r²SCAN gives PbMg₇S₆Se₂ (space group P3m1) (remark: doubtful) a hole eff. mass (directional harmonic avg.) of 4.372 m0.
r2SCAN-L gives Ba₂Sb₂O₂Te₃ (space group C2/m) (remark: doubtful) a hole eff. mass (directional harmonic avg.) of 0.269 m0.
TASK predicts that BiGaO3 (space group P4mm) has a hole eff. mass (directional harmonic avg.) of 0.750 m0.
HLE17 gives InAl₂NP₂ (space group Imm2) (remark: doubtful) a hole eff. mass (directional harmonic avg.) of 0.371 m0.
r²SCAN gives YAlN2 (space group P2/m) a hole eff. mass (directional harmonic avg.) of 0.423 m0.
GAM predicts that Ga₂BN₃ (space group Imm2) (at 10 GPa) has a hole eff. mass (directional harmonic avg.) of 0.508 m0.
PBEsol predicts that SrHfO₃ (strontium hafnium oxide) (space group Cmcm) (uniaxial strain ε = -2% along [100]) has a hole eff. mass (directional harmonic avg.) of 2.333 m0, an elastic strain energy of 2.212 meV/atom and a σ_uniaxial (tensile > 0) of -1.609 GPa.
PBEsol gives CaHfSiGeO7 (space group P1) (remark: doubtful) a hole eff. mass (directional harmonic avg.) of 3.119 m0.
r²SCAN gives SrPbHf2S4O2 (space group Imm2) (remark: doubtful) a hole eff. mass (directional harmonic avg.) of 0.982 m0.
mTASK gives B₆As₅Sb (space group Cm) (lattice parameters set to B₆P₅Sb values) a hole eff. mass (directional harmonic avg.) of 0.199 m0.
PBEsol+SOC gives La₂MoO₆ (space group I4̄2m) (remark: doubtful) a hole eff. mass (directional harmonic avg.) of 2.127 m0.
r2SCAN+D3(BJ) gives HfPt₂S₃Se₃ (space group Cm) a hole eff. mass (directional harmonic avg.) of 0.372 m0.
r²SCAN predicts that K₅AgO₂Te (space group P4/mmm) has a hole eff. mass (directional harmonic avg.) of 2.001 m0, a G_VRH of 11.58 GPa, a VRH Young's modulus of 30.03 GPa, an elastic constant C11 of 44.86 GPa and an elastic constant C12 of 9.07 GPa.
TASK gives BaCu₂SiSe₂Te₂ (space group C2) a hole eff. mass (directional harmonic avg.) of 1.524 m0.
vdW-DF-cx predicts that InSnS₃ (space group C2/m) (lattice parameters set to InGeS₃ values) has a hole eff. mass (directional harmonic avg.) of 0.623 m0.
r2SCAN+D3(BJ)-ATM predicts that ScNbO₄ (scandium orthoniobate) (space group C2/c) (remark: doubtful) has a hole eff. mass (directional harmonic avg.) of 2.541 m0.
LMBJ predicts that Ga2S3 (space group Cm) (+1.6% uniaxial strain along [001], other dimensions held) (remark: doubtful) has a hole eff. mass (directional harmonic avg.) of 1.377 m0.
GLLB-SC gives CdHgZn₂Te₄ (space group Pm) (+2.4% (001) biaxial strain) a hole eff. mass (directional harmonic avg.) of 0.134 m0.
optB86b-vdW gives wurtzite InP (space group P63mc) a hole eff. mass (directional harmonic avg.) of 0.142 m0. In experiments on InP (P63mc), the hole mass is 0.25 m_e (nanostructure, in the basal plane, magneto-photoluminescence up to 29 T).
r2SCAN+rVV10 gives La4Al3GaO12 (space group P-1) (remark: doubtful) a hole eff. mass (directional harmonic avg.) of 1.535 m0.
PBEsol predicts that BeZn5S5Se (space group P3m1) has a hole eff. mass (directional harmonic avg.) of 0.413 m0, a G_VRH of 34.81 GPa, a VRH Young's modulus of 90.91 GPa, an elastic constant C11 of 123.7 GPa and an elastic constant C12 of 57.17 GPa.
TASK predicts that Ga3BN2P2 (space group P-4m2) (remark: doubtful) has a hole eff. mass (directional harmonic avg.) of 0.313 m0.
r²SCAN gives AlHfTaO₆ (space group P4₂nm) a hole eff. mass (directional harmonic avg.) of 1.893 m0.
r2SCAN+D3(BJ) gives an atomically thin sheet of InGeTe₃ (space group R3̄) (1L nanosheet) (remark: doubtful) a hole eff. mass (directional harmonic avg.) of 0.276 m0.